First-principles data

- zinc tantalate in P4₂/mnm, no. 136: r2SCAN meta-GGA theoretical direct band gap 3.45 eV, theoretical SOC-corrected band gap 3.43 eV [experiment: ZnTa2O6 (Pbcn): band gap = 4.36 eV]
- Ni2MoO6 in P-3: r²SCAN+U theoretical direct band gap 1.43 eV
- KAg₁₁V₄O₁₆ in Pbca, no. 61: HSE06 hybrid DFT theoretical direct band gap 2.37 eV
- Ba2CuZnMn2F14 in C2/c: HSE06 hybrid DFT theoretical direct band gap 3.73 eV
- CH₈BN in Pnma, no. 62: HSE06 hybrid DFT theoretical direct band gap 7.76 eV, theoretical SOC-corrected band gap 7.72 eV
- Na2OsCl6 in R-3: r²SCAN+rVV10 theoretical direct band gap 0.50 eV, theoretical SOC-corrected band gap 0.46 eV
- silica in C2/m, no. 12: HSE06 hybrid DFT theoretical direct band gap 7.58 eV, theoretical SOC-corrected band gap 7.52 eV [experiment: SiO2 (P42/mnm): optical gap = 8.75 eV (single crystal, 290 K, optical absorption threshold); SiO2 (amorphous, fused silica): band gap = 8.9 eV]
- lead-tin yellow type I in Pbam, no. 55: HSE06 hybrid DFT theoretical direct band gap 3.20 eV
- Sr₈CuW₃O₁₈ in P1̄, no. 2: r²SCAN+U theoretical direct band gap 2.20 eV, theoretical SOC-corrected band gap 2.18 eV
- Sc2SnTe4 in R-3m: HSE06 hybrid DFT theoretical direct band gap 1.26 eV
- Ba₃SnO in P6₃/mmc, no. 194: HSE06 hybrid DFT theoretical direct band gap 0.15 eV, theoretical SOC-corrected band gap 0.00 eV
- (OF2)(PF5) in Amm2: HSE06 hybrid DFT theoretical direct band gap 6.26 eV
- KSrSnCl5 in C2/c: r²SCAN+rVV10 theoretical direct band gap 3.94 eV, theoretical SOC-corrected band gap 3.85 eV
- Rb₂Au₂P₂S₆ in C2/m, no. 12: r²SCAN+rVV10 theoretical direct band gap 2.02 eV, theoretical SOC-corrected band gap 1.87 eV
- PdAsO4 in Cm: HSE06 hybrid DFT theoretical direct band gap 1.37 eV
- KCuTe in P63/mmc: HSE06 hybrid DFT theoretical direct band gap 1.74 eV, theoretical SOC-corrected band gap 1.56 eV